Computed values

Fe7V6 (R-3m, no. 166) by DFT (r2SCAN) → energy above hull 126 meV/atom, cohesive energy 4.66 eV/atom, states at Fermi level 0.86 per eV per atom, unenhanced Sommerfeld coefficient 26.3 mJ/(mol K²), density 7.22 g/cm³
RuPt2AgCu4 (R-3m) by PBEsol+DMFT → electronic heat capacity coefficient γ 32.456 mJ/(mol K²)
CoB (Cmcm, no. 63) by PBEsol+DMFT → electronic heat capacity coefficient γ 1.974 mJ/(mol K²) [measured: CoB (Pnma): Sommerfeld coefficient = 0.66 mJ/(mol K²)]
Pd7Rh (Fm-3m, no. 225) by DFT (r2SCAN) → energy above hull 41 meV/atom, cohesive energy 4.23 eV/atom, states at Fermi level 1.41 per eV per atom, unenhanced Sommerfeld coefficient 26.56 mJ/(mol K²), density 11.82 g/cm³
Ca4Ag3F12 (Im-3) by DFT (r2SCAN) → vibrational entropy (50 K) 86 J/(mol K), vibrational entropy (100 K) 218 J/(mol K), vibrational entropy (200 K) 443 J/(mol K), vibrational entropy (298 K) 606 J/(mol K), vibrational entropy (600 K) 920 J/(mol K), vibrational entropy (1000 K) 1157 J/(mol K)
Au5Ru3 (Pmmn, no. 59) by PET-MAD, harmonic, on a structure that the potential relaxed and DFT didn't → ratio of the lowest phonon gap's upper edge to its lower (1 if there is no gap) by a learned potential 1, zero-point energy by a learned potential 22.2 meV per atom, vibrational entropy at 298 K by a learned potential 338.4 J/(mol K)
SnN2Te2 (C2/m, no. 12) by r2SCAN+rVV10 → energy above hull 60 meV/atom, cohesive energy 3.69 eV/atom, states at Fermi level 0.24 per eV per atom, unenhanced Sommerfeld coefficient 2.80 mJ/(mol K²), density 4.44 g/cm³, formation energy with spin-orbit coupling -0.079 eV/atom
Ge (Cmcm, no. 63) by DFT (r2SCAN) → lowest optical phonon at the zone centre (negative if imaginary) 31.37 cm⁻¹, mean linear thermal expansion coefficient at 300 K 5.317 10⁻⁶/K, mean Grüneisen parameter at 300 K 0.647, heat capacity at constant pressure at 300 K 23.14 J/(mol K), entropy at 298.15 K 32.42 J/(mol K) [measured: Ge (Fd-3m): Grüneisen parameter = 0.76 (high-temperature value, thermal expansion), heat capacity = 23.1 J/(mol K) (298 K), standard entropy = 31.09 J/(mol K) (298.15 K, evaluated compilation); Ge (diamond (A4), Fd-3m): linear thermal expansion coefficient = 6 10⁻⁶/K (mean value)]
Al3Zn4AgCa2 (P-4m2, no. 115) by DFT (r2SCAN) → energy above hull 69 meV/atom, cohesive energy 2.62 eV/atom, states at Fermi level 0.44 per eV per atom, unenhanced Sommerfeld coefficient 10.3 mJ/(mol K²), density 4.51 g/cm³
GaAgSeTe (I2_12_12_1, no. 24) by DFT-PBEsol → lowest optical phonon at the zone centre (negative if imaginary) 22.25 cm⁻¹, mean linear thermal expansion coefficient at 300 K 5.507 10⁻⁶/K, mean Grüneisen parameter at 300 K 0.593, heat capacity at constant pressure at 300 K 96.28 J/(mol K), entropy at 298.15 K 171.68 J/(mol K)
L12 Ni3Sn (Pm-3m) by PBEsol+DMFT → electronic heat capacity coefficient γ 9.164 mJ/(mol K²) [measured: Ni3Sn (P63/mmc): Sommerfeld coefficient = 9 mJ/(mol K²) (from the heat capacity, on a polycrystal)]
Co4TiZr3Ge4 (Pm, no. 6), uniaxial [100] strain of +1.6% by PBEsol+DMFT → electronic heat capacity coefficient γ 26.50 mJ/(mol K²)
Cr2Sr5N6 (C2/c, no. 15) by DFT (r2SCAN) → isochoric heat capacity (50 K) 62 J/(mol K), isochoric heat capacity (100 K) 138 J/(mol K), isochoric heat capacity (200 K) 224 J/(mol K), isochoric heat capacity (298 K) 265 J/(mol K), isochoric heat capacity (600 K) 307 J/(mol K), isochoric heat capacity (1000 K) 317 J/(mol K)
SnInMg2La (I4mm, no. 107) by DFT (r2SCAN) → energy above hull 26 meV/atom, cohesive energy 3.10 eV/atom, states at Fermi level 0.63 per eV per atom, unenhanced Sommerfeld coefficient 7.40 mJ/(mol K²), density 5.25 g/cm³, formation energy with spin-orbit coupling -0.505 eV/atom
Fe2NpGe2 (C2/m, no. 12) by DFT (r2SCAN) → energy above hull 0.0 meV/atom, cohesive energy 4.64 eV/atom, states at Fermi level 0.51 per eV per atom, unenhanced Sommerfeld coefficient 6.05 mJ/(mol K²), density 9.52 g/cm³, formation energy with spin-orbit coupling -0.321 eV/atom
InTiBr6 (R-3, no. 148) by PBEsol+DMFT → electronic heat capacity coefficient γ 14.472 mJ/(mol K²)